First-principles data

According to r2SCANh, Ba3Fe3Ge2NbO14 (No. 150) (remark: the magnetic order is undecided) has a maximum local moment m_max of 3.79 μ_B, a saturation magnetization of 0.17 T and a FM stabilisation energy against the most favourable competing order of -21 meV per magnetic atom.

According to r²SCAN, Zr2CuSi (P42/nmc) (remark: the magnetic order is undecided) has a maximum local moment m_max of 0.22 μ_B, a saturation magnetization of 0.08 T, a magnitude of the spin polarisation of the Fermi-level density of states of 1 % and a FM stabilisation energy against the most favourable competing order of 0.0 meV per magnetic atom.

According to r2SCAN+U, NiO8Ta2Zn2 (No. 15) (remark: the magnetic order is undecided) has a maximum local moment m_max of 1.72 μ_B, a saturation magnetization of 0.16 T and a FM stabilisation energy against the most favourable competing order of 0.0 meV per magnetic atom.

According to r²SCAN, Cu3ZrO5 (P2/c) has a maximum local moment m_max of 0.61 μ_B, a saturation magnetization of 0.00 T and a FM stabilisation energy against the most favourable competing order of -44 meV per magnetic atom.

According to r²SCAN, Co4FePr (No. 187) (remark: 4f moments left out) has a maximum local moment m_max of 2.91 μ_B, a saturation magnetization of 1.20 T, a magnitude of the spin polarisation of the Fermi-level density of states of 54 % and a FM stabilisation energy against the most favourable competing order of 73 meV per magnetic atom.

At the r²SCAN level, MnPt2Ti (No. 123) shows a maximum local moment m_max of 4.08 μ_B, a saturation magnetization of 0.13 T, a magnitude of the spin polarisation of the Fermi-level density of states of 20 % and a FM stabilisation energy against the most favourable competing order of -131 meV per magnetic atom.

According to r²SCAN, ClCu2HLa4PdSi3 (No. 160) (remark: the magnetic order is undecided) has a maximum local moment m_max of 0.16 μ_B, a saturation magnetization of 0.04 T and a magnitude of the spin polarisation of the Fermi-level density of states of 9 %.

At the r2SCAN+rVV10 level, silver(II) hexafluoroantimonate (No. 2) (remark: the magnetic order is undecided) shows a maximum local moment m_max of 0.62 μ_B, a saturation magnetization of 0.06 T and a FM stabilisation energy against the most favourable competing order of -3 meV per magnetic atom.

At the r²SCAN level, Co2IrSn (No. 139) shows a maximum local moment m_max of 1.87 μ_B, a saturation magnetization of 0.00 T, a magnitude of the spin polarisation of the Fermi-level density of states of 0.00 % and a FM stabilisation energy against the most favourable competing order of -45 meV per magnetic atom.

At the r2SCAN+U level, B2O4V (No. 14) shows a maximum local moment m_max of 2.29 μ_B, a saturation magnetization of 0.00 T and a FM stabilisation energy against the most favourable competing order of -5.3 meV per magnetic atom.

At the r²SCAN level, MnN48W7Zr24 (No. 8) (remark: the magnetic order is undecided) shows a maximum local moment m_max of 0.84 μ_B, a saturation magnetization of 0.01 T and a FM stabilisation energy against the most favourable competing order of 0.0 meV per magnetic atom.

At the r2SCAN+U level, LiO4V3 (No. 91) shows a maximum local moment m_max of 2.09 μ_B, a saturation magnetization of 0.00 T and a FM stabilisation energy against the most favourable competing order of -220 meV per magnetic atom.

At the r²SCAN level, Al34Fe16Re (No. 87) shows a maximum local moment m_max of 0.96 μ_B, a saturation magnetization of 0.00 T, a magnitude of the spin polarisation of the Fermi-level density of states of 0.00 % and a FM stabilisation energy against the most favourable competing order of -16 meV per magnetic atom.

According to GGA-PBEsol, AuNiPd2 (No. 123) has a maximum local moment m_max of 0.67 μ_B, a saturation magnetization of 0.20 T, a magnitude of the spin polarisation of the Fermi-level density of states of 67 % and a FM stabilisation energy against the most favourable competing order of 23 meV per magnetic atom.

According to r²SCAN, Ge2TaV (No. 4) has a maximum local moment m_max of 1.09 μ_B, a saturation magnetization of 0.00 T and a magnitude of the spin polarisation of the Fermi-level density of states of 0.00 %.

According to r²SCAN, Cu4MnSn (No. 216) has a maximum local moment m_max of 4.25 μ_B, a saturation magnetization of 0.00 T, a magnitude of the spin polarisation of the Fermi-level density of states of 0.00 % and a FM stabilisation energy against the most favourable competing order of -53 meV per magnetic atom. Experiment gives it an ordered moment of 4.7 μB (for Mn, at 22 K, by neutron diffraction).

According to r²SCAN, AlCoSc (No. 63) has a maximum local moment m_max of 1.46 μ_B, a saturation magnetization of 0.00 T, a magnitude of the spin polarisation of the Fermi-level density of states of 0.00 % and a FM stabilisation energy against the most favourable competing order of -29.7 meV per magnetic atom.

According to r²SCAN, IrO6Te (No. 148) has a maximum local moment m_max of 0.92 μ_B, a saturation magnetization of 0.00 T and a FM stabilisation energy against the most favourable competing order of -74 meV per magnetic atom.

According to r²SCAN, Ce3Au2Sb3 (P63/mmc) has a maximum local moment m_max of 1.07 μ_B, a saturation magnetization of 0.05 T, a magnitude of the spin polarisation of the Fermi-level density of states of 35 % and a FM stabilisation energy against the most favourable competing order of -26 meV per magnetic atom.

At the r²SCAN level, B4CoFe3 (No. 6) shows a maximum local moment m_max of 2.13 μ_B, a saturation magnetization of 0.00 T, a magnitude of the spin polarisation of the Fermi-level density of states of 0.00 % and a FM stabilisation energy against the most favourable competing order of -44 meV per magnetic atom.

At the r2SCAN+rVV10 level, Cu3O5Sn (No. 4) shows a maximum local moment m_max of 0.60 μ_B and a saturation magnetization of 0.00 T.

At the r²SCAN level, BC3CrTi2V (No. 63) shows a maximum local moment m_max of 0.70 μ_B, a saturation magnetization of 0.00 T, a magnitude of the spin polarisation of the Fermi-level density of states of 0.00 % and a FM stabilisation energy against the most favourable competing order of -9 meV per magnetic atom.

According to r²SCAN, Al7O48RuW12 (No. 1) (remark: the magnetic order is undecided) has a maximum local moment m_max of 0.60 μ_B, a saturation magnetization of 0.01 T and a FM stabilisation energy against the most favourable competing order of 0.0 meV per magnetic atom.

According to r2SCAN+U, FeOsO4 (Pnc2) has a maximum local moment m_max of 3.84 μ_B, a saturation magnetization of 0.00 T and a FM stabilisation energy against the most favourable competing order of -90 meV per magnetic atom.